Computed values

Formula & Space group & System & experimental value & Functional & Remark & Computed band gap [eV] \\
\hline
MgSr3Si2O8 & C2/c & - & MgSr3Si2O8 (monoclinic P21/a, P21/c): band gap 5.96 eV (powder, diffuse reflectance spectroscopy) & HSE06 & - & 6.64 \\
Cr7Se8 & C2/m & - & - & HSE06 & - & 0.00 \\
IrCs2FCl5 (100) surface & I4mm & thickness t = 3.6 Å & - & HSE03 & - & 1.39 \\
TiSTe & R-3m & 2D sheet, layer count 2 & - & PBEsol+DMFT & - & 0.00 \\
SnTe & Pnma & at p = 1 GPa & SnTe (rock salt, Fm-3m) at ambient pressure: band gap 0.18 eV & r2SCAN+SOC & doubtful: the gap is so narrow that the bands may be crossed or inverted & 0.05 \\
KCeCO7P & P21 & - & - & r²SCAN & - & 1.39 \\
C10F4N4S4 & P21/c & lattice fixed to that of C10H4N4S4 & - & HSE06+D3(BJ) & - & 2.09 \\
vacancy-ordered double perovskite Rb2TeBr6 & Fm-3m & - & optical gap 2.0 eV (300 K, diffuse reflectance) & r2SCANh & - & 2.61 \\
Th3P4-type La3Se4 & - & - & band gap 0 eV (Th3P4 type, a metal, no gap) & HSE06 & - & 0.00 \\
Pt3Ni2 & P-1 & - & - & HSE06 & - & 0.00 \\
ordered W0.5Mo0.5S2 & Pnma & - & W0.5Mo0.5S2 (alloy, P63/mmc): band gap 1.4 eV (photoluminescence at ambient conditions) & HSE06 & - & 1.49 \\
In4Mg7La3 & C2/m & - & - & r²SCAN & - & 0.00 \\
Mo3Nb & P21/m & - & - & GGA-PBEsol & - & 0.00 \\
SrAg2S2 & C2/c & - & - & HSE06 & - & 1.84 \\
Nb3TaCa3N8 & R-3m & - & - & HSE06 & - & 0.00 \\
Nb5Ta2 (0001) surface & R-3m & thickness t = 19.9 Å & - & HSE06 & - & 0.00 \\
Ce2CrIrP2O2 & P-4m2 & - & - & HSE06 & - & 0.00 \\
Cu3BrF4 & P-1 & - & - & r2SCAN+U & - & 0.34 \\
M'-TaYO4 & - & - & optical gap 5.1 eV (at an unstated temperature, from absorption and luminescence, on a powder) & HSE06 & - & 5.76 \\
Ni15Zn4Al & P4/mmm & - & - & r²SCAN & - & 0.00 \\
SnZnMg & P63mc & - & - & HSE06 & - & 0.00 \\
CdZnO2 & Pna21 & (100) surface, 5.9 Å film & - & HSE06 & - & 2.15 \\
UTeF & P-6m2 & - & - & HSE06 & - & 0.34 \\
tetragonal TlS & I4/mcm & - & band gap 0.9 eV & PBE+D3 & - & 0.35 \\
Ruddlesden-Popper SnSr2O4 & I4/mmm & - & SnSr2O4 (Cmce): optical gap 4.6 eV (roughly, at an unstated temperature, by optical absorption) & HSE06 & - & 4.51 \\
V2Pb2SrO8 & R-3m & - & - & HSE06 & - & 4.38 \\
SiTeS & Pbcm & - & - & HSE06 & - & 1.96 \\
AgBrCl6 & P-1 & - & - & HSE06 & - & 1.53 \\
Al6BeO10 & P21/c & - & - & optB88-vdW & - & 5.45 \\
SrAlSiH & P3m1 & (11-20) surface, 12.6 Å film & bulk SrAlSiH (P3m1): band gap 0.63 eV (powder, optical absorption) & HSEsol & - & 1.12 \\
ZrBrCl2 & Amm2 & - & - & HSE06 & - & 0.96 \\
ordered CdTe0.8Se0.2 & P3m1 & - & CdTe0.8Se0.2 (alloy, F-43m): band gap 1.43 eV (photoluminescence) & r2SCAN+rVV10 & - & 0.77 \\